Simulation summary

[r²SCAN+rVV10] M'-GdO4Ta: volume = 12.5 Å³/atom; vs lab value: volume = 12.61 Å³/atom (diffraction)
[r²SCAN+rVV10] Ca2Sb2Yb (space group P-3m1): volume = 32.6 Å³/atom
[r²SCAN] As2PdTi6 (space group P-62m): states at the Fermi level = 0.81 per eV per atom
[HSE06+SOC] Bi3O7Sb (space group P-1), n-type conduction: highest power factor over relaxation time (300 K) = 7.8 ×10¹⁰ W/(m K² s), highest power factor over relaxation time (600 K) = 17 ×10¹⁰ W/(m K² s), highest power factor over relaxation time (900 K) = 22 ×10¹⁰ W/(m K² s)